{"formula": "Pb2CsI2Cl3", "sg": "C2/c, monoclinic", "xc": "DFT (PBE)", "volume per atom [Å^3/atom]": 37.0}
{"formula": "ZrTaC2", "sg": "P4/mmm, tetragonal", "xc": "DFT (PBE)", "volume per atom [Å^3/atom]": 11.9}
{"formula": "CuGaGe2P4", "sg": "Pmm2", "xc": "hybrid DFT (HSE06)", "volume per atom [Å^3/atom]": 19.5}
{"formula": "ZnMgSi2O6 orthopyroxene", "xc": "DFT (r2SCAN)", "volume per atom [Å^3/atom]": 10.8}
{"formula": "AgIr3", "sg": "P4/mmm, tetragonal", "xc": "DFT (PBE)", "volume per atom [Å^3/atom]": 15.2}
{"formula": "SnFe2S4", "sg": "I4, tetragonal", "xc": "DFT (r2SCAN)", "volume per atom [Å^3/atom]": 22.7}
{"formula": "TaVC2", "sg": "P-3m1", "xc": "revPBE", "volume per atom [Å^3/atom]": 10.8}
{"formula": "InPt", "sg": "P63/mmc, hexagonal", "xc": "DFT (r2SCAN)", "volume per atom [Å^3/atom]": 20.3}
{"formula": "SnCl2", "sg": "P-3m1", "xc": "r2SCAN+rVV10", "volume per atom [Å^3/atom]": 29.6, "measured": "SnCl2 (Pnma): volume = 26.49 Å³/atom (diffraction)"}
{"formula": "α-germanium monotelluride", "sg": "R3m, rhombohedral", "xc": "DFT (r2SCAN)", "volume per atom [Å^3/atom]": 27.9, "measured": "GeTe (Fm-3m): volume = 27.16 Å³/atom (diffraction)"}
{"formula": "In2Au7Pt", "sg": "Amm2, orthorhombic", "xc": "DFT (r2SCAN)", "volume per atom [Å^3/atom]": 17.9}
{"formula": "sudovikovite (platinum diselenide)", "xc": "r2SCAN+D4", "volume per atom [Å^3/atom]": 21.6, "measured": "volume = 20.18 Å³/atom (diffraction)"}
{"formula": "KCrO2", "sg": "R-3m", "xc": "r2SCAN+U+rVV10", "volume per atom [Å^3/atom]": 11.9, "measured": "volume = 11.97 Å³/atom (diffraction)"}
{"formula": "IBrCl", "sg": "P21/c, monoclinic", "xc": "rev-vdW-DF2", "volume per atom [Å^3/atom]": 33.8}
{"formula": "Cs2Ge2O3", "sg": "I213", "xc": "DFT (r2SCAN)", "volume per atom [Å^3/atom]": 22.8}
{"formula": "RhNiH2", "sg": "R-3m, rhombohedral", "xc": "DFT (PBEsol)", "volume per atom [Å^3/atom]": 7.1}
{"formula": "ReBaO3", "sg": "P63/mmc, hexagonal", "xc": "DFT (r2SCAN)", "volume per atom [Å^3/atom]": 13.8}
{"formula": "LaSrH5", "sg": "P4/mmm, tetragonal", "xc": "DFT (r2SCAN)", "volume per atom [Å^3/atom]": 13.4}
{"formula": "La2Sr3I12", "sg": "P6/m, hexagonal", "xc": "r2SCAN+rVV10", "volume per atom [Å^3/atom]": 66.3}
{"formula": "LiCs2SbCl6", "sg": "Fm-3m, cubic", "xc": "r2SCAN+rVV10", "volume per atom [Å^3/atom]": 28.2}
{"formula": "AcLu2LaTe6", "sg": "Amm2, orthorhombic", "xc": "DFT (r2SCAN)", "volume per atom [Å^3/atom]": 33.8}
{"formula": "Rh7Y4Ge6", "sg": "I4/mmm, tetragonal", "xc": "DFT (r2SCAN)", "volume per atom [Å^3/atom]": 17.8}
{"formula": "AgAsSe2", "sg": "R-3m, rhombohedral", "xc": "DFT (PBE)", "volume per atom [Å^3/atom]": 21.8, "measured": "volume = 22.54 Å³/atom (diffraction)"}
{"formula": "FeNa2RbF6", "sg": "Fm-3m, cubic", "xc": "r2SCAN+U", "volume per atom [Å^3/atom]": 18.1}
{"formula": "Al8Sc3Si", "sg": "P4/mmm, tetragonal", "xc": "DFT (PBE)", "volume per atom [Å^3/atom]": 17.0}
{"formula": "Bi2MnCa", "sg": "P4/nmm, tetragonal", "xc": "DFT (r2SCAN)", "volume per atom [Å^3/atom]": 28.3, "measured": "volume = 28.05 Å³/atom (diffraction)"}
{"formula": "Ti2CoNiO6", "sg": "R3, rhombohedral", "xc": "r2SCAN+U", "volume per atom [Å^3/atom]": 10.2}
{"formula": "elpasolite cesium lithium lanthanum bromide", "sg": "Fm-3m, cubic", "xc": "r2SCAN+rVV10", "volume per atom [Å^3/atom]": 35.0}
{"formula": "B2 CdAg", "xc": "DFT (PBE)", "volume per atom [Å^3/atom]": 19.3, "measured": "volume = 18.46 Å³/atom (diffraction)"}
{"formula": "cubic cadmium(II) fluoride", "xc": "DFT (LDA)", "volume per atom [Å^3/atom]": 12.4, "measured": "volume = 13.03 Å³/atom (diffraction)"}
{"formula": "PtHfS2Se2", "sg": "C2/m, monoclinic", "xc": "PBE+D3(BJ)", "volume per atom [Å^3/atom]": 21.0}
{"formula": "argutite (germania)", "xc": "rigid-ion Morse (force field)", "volume per atom [Å^3/atom]": 9.4, "measured": "volume = 9.21 Å³/atom (diffraction)"}